Computed values

- cubic Co₂Ge (Fm3̄m, No. 225): PBEsol average volume per atom 13 A^3/atom
- tetragonal KCdAs (P4/nmm, No. 129): r2SCAN+rVV10 average volume per atom 27 A^3/atom
- cubic Li₂NiSi (F4̄3m, No. 216): r2SCAN average volume per atom 11 A^3/atom
- orthorhombic V₂OCl₄ (Pnna, No. 52): r2SCAN+U+rVV10 average volume per atom 21 A^3/atom
- C22H40N4 (P-1): r2SCAN+rVV10 average volume per atom 8 A^3/atom
- hexagonal LaScZn₄ (P6/mmm, No. 191): r2SCAN average volume per atom 20 A^3/atom
- NbPtCu2 (P4/mmm): PBEsol average volume per atom 14 A^3/atom
- tetragonal Ir₃Ga₂Al (P4/mmm, No. 123), +0.75% equibiaxial strain in (001): HSE06 average volume per atom 14 A^3/atom
- Sc3CoAg (Fmmm): r2SCAN average volume per atom 19 A^3/atom
- rhombohedral Yb₂MgIrO₆ (R3̄, No. 148): r2SCAN average volume per atom 12 A^3/atom
- orthorhombic BaPuS₃ (Pnma, No. 62): r2SCAN+rVV10 average volume per atom 27 A^3/atom
- hexagonal K₂AgCuTe₂ (P6̄m2, No. 187): r2SCAN average volume per atom 30 A^3/atom
- orthorhombic Ti₃GaAl₂ (Cmmm, No. 65): r2SCAN average volume per atom 16 A^3/atom
- orthorhombic HgCl₂ (Pnma, No. 62), +4.5% equibiaxial strain in (100): rev-vdW-DF2 (remark: doubtful: two programs disagree under rev-vdW-DF2) average volume per atom 29 A^3/atom [expt.: unstrained HgCl2 (Pnma): volume 27.37 Å³/atom (diffraction)]
- CsCl-type LuPd: PBEsol average volume per atom 20 A^3/atom [expt.: volume 20.04 Å³/atom (diffraction)]
- monoclinic Hg₃STe₂ (C2, No. 5), C2-type order, 38% pairs of dissimilar atoms: MACE-MPA-0 (machine-learned potential) average volume per atom 32 A^3/atom